Computed values

With HSE, we obtain for Be1 Na2 S2 [Ibam, orthorhombic] a calculated energy gap of 4.6 eV.

With optB88-vdW, we obtain for the (110) surface of Cu1 La1 Ni1 Y1 [F-43m, cubic] (t$_{film}$ = 4.9 Å) (remark: doubtful: it includes the strain energy of another functional's geometry) a γ$_{surf}$ of 1.1 J/m^2.

With optB88-vdW, we obtain for Nb2 S3 Se3 Sn1 [P3m1, trigonal] (remark: doubtful: it includes the strain energy of another functional's geometry) a formation energy of -0.7 eV atom⁻¹.

With r2SCAN+SOC, we obtain for C1 Fe1 Y2 [Immm, orthorhombic] (spins antiparallel between neighbouring (001) planes) a near-Fermi-level density of states (DOS, window half-width ≈ 0.4 eV) of 0.642 states/eV per atom, a highest spin magnetic moment among all atomic sites of 1.333 Bohr magnetons and a largest orbital moment magnitude on any atom of 0.024 Bohr magnetons.

Calculations on Bi1 Ca1 N1 Sr2 [P4/mmm, tetragonal] with r2SCAN+rVV10 yield a modulus of rigidity (G) of 44.5 GPa, a Young's modulus E of 104 GPa, a lateral contraction ratio ν of 0.17, a density ρ of 5.50 g/cc, a bulk modulus of elasticity of 52.7 GPa and an elastic anisotropy index Aᵁ of 0.07.

With HSE, we obtain for Mg6SeS5 [C2/m] a BTE-calculated κ$_{latt}$ in the direction of easiest heat flow at 300 K (DFT-HSE06) of 6.33 W/mK.

Calculations on Sc4PdAgGa2 [R-3m] with r²SCAN yield an imaginary part of the interband dielectric function at 0.5 eV of 62, an imaginary part of the interband dielectric function at 0.75 eV of 20, an imaginary part of the interband dielectric function at 1 eV of 13, an imaginary part of the interband dielectric function at 1.25 eV of 14, an imaginary part of the interband dielectric function at 1.5 eV of 13 and an imaginary part of the interband dielectric function at 2 eV of 12.

With r²SCAN, we obtain for Ba1 F4 [P2$_{1}$/m, monoclinic] a second-order elastic constant C$_{44}$ of 12.8 GPa, a second-order elastic constant C$_{55}$ of 47.7 GPa, a second-order elastic constant C$_{66}$ of 25.6 GPa, a second-order elastic constant C$_{15}$ of 37.3 GPa, a second-order elastic constant C$_{25}$ of -8.7 GPa and a second-order elastic constant C$_{35}$ of 9.3 GPa.

Calculations on zirconia (ZrO$_{2}$) [Pca2$_{1}$, orthorhombic] ((010) biaxial strain, ε = +0.5%) with HSE yield a calculated E$_{g}$^dir of 5.607 eV. Experimentally, unstrained ZrO2 (monoclinic, P21/c) has a smallest direct gap of 5.3 eV (electron energy loss spectroscopy).

With HSE, we obtain for Fr2KH3 [Immm] a calculated energy gap of 3.1 eV.

With r2SCAN+rVV10 with HSE06 band edges, we obtain for P63/mmc Tm(0001) on R-3m B6P(0001) (remark: this method failed a lab check: a barrier's change between two metals on one substrate; 4f levels left out) a Schottky barrier height for electrons of 1.09 eV and a Schottky barrier height for holes of 2.11 eV.

Calculations on Ir1 K1 O6 Te1 [Imma, orthorhombic] with r²SCAN yield a potassium electric field gradient (V$_{zz}$) of 0.37 ×10²¹ V/m², a η$_{Q}$(K) of 0.01, a modulus of the potassium nuclear quadrupole coupling e²Qq/h of 0.545 MHz, a highest ν$_{NQR}$(K) of 0.272 MHz, a tellurium electric field gradient (V$_{zz}$) of 12.0 ×10²¹ V/m² and a η$_{Q}$(Te) of 0.46.